DFT results

| Formula | Space group | Case | experiment | Theory | Remark | Result |
|---|---|---|---|---|---|---|
| BaAu4Sn6 | #187 | - | - | DFT (r2SCAN) | - | R(450 nm) 69 %; R(550 nm) 71 %; R(633 nm) 70 %; R(650 nm) 70 % |
| hexagonal diamond Si | #194 | +4.5% shear strain between [1-100] and [0001] | unstrained Si (4-layer polytype, P63/mmc): highest zone-centre phonon 516 cm⁻¹ (powder, Raman at room temperature) | DFT (PBEsol) | without LO-TO splitting | top zone-centre optical mode 506 cm⁻¹ |
| CoO2H | #166 | - | - | hybrid DFT (HSE06) | - | high-frequency dielectric constant ε∞ 4.89; refraction index 2.21; linear birefringence 0.226; sub-gap reflectivity R 0.142; electronic polarizability volume 4.09 Å³ per formula unit |
| A15 Mo3Al | - | (1 1 1)-oriented surface, 3 Mo termination above Al | - | DFT (r2SCAN) | - | work function Φ 3.99 eV |
| Ca3Au8Ge3 | #12 | - | - | DFT (r2SCAN) | - | intraband plasma frequency 3.91 eV; root-mean-square Fermi velocity 5.66 ×10⁵ m/s; figure of merit ρ0λ 19.2 ×10⁻¹⁶ Ω m²; lowest free-carrier plasma energy 3.22 eV; maximum plasma frequency 4.54 eV; resistivity × MFP along the best axis 14.4 ×10⁻¹⁶ Ω m² |
| Zr3Ga2 | #127 | - | volume 19.94 Å³/atom (diffraction) | PET-OMAD-S (machine-learned potential) | - | volume per atom 19.4 Å³ per atom |
| film of RbLuSe2(10-14) on CsAu(110) | - | - | - | r2SCAN+rVV10 | - | work per unit area to separate the interface into two free surfaces 0.42 J/m²; minimum interfacial distance 2.94 Å; interface dipole potential step ΔV 0.67 eV |
| Fddd RuAl2(001) on F-43m GaN(110) | - | - | - | r2SCAN+rVV10 | - | work per unit area to separate the interface into two free surfaces 2.00 J/m²; minimum interfacial distance 1.93 Å; interface dipole potential step ΔV -0.0531 eV |
| MnAl | #51 | - | - | DFT (r2SCAN) | - | average atomic basin volume of manganese from Bader analysis 15.7 Å^3; average atomic basin volume of aluminum from Bader analysis 12.2 Å^3 |
| Li4Pd3Si | #155 | - | - | DFT (r2SCAN) | - | E_f -0.54 eV atom⁻¹ |
| Co3InSnS2 | #166 | (0001)-oriented surface, In termination above S, from the bulk band edges | - | hybrid DFT (HSE06) | - | surface IP 5.13 eV |
| CuMg14AlO16 | #47 | - | - | DFT (r2SCAN) | - | me* along a 0.37 m_e; electron effective mass along the b axis 0.38 m_e; effective mass of electrons along the crystallographic c axis 0.41 m_e |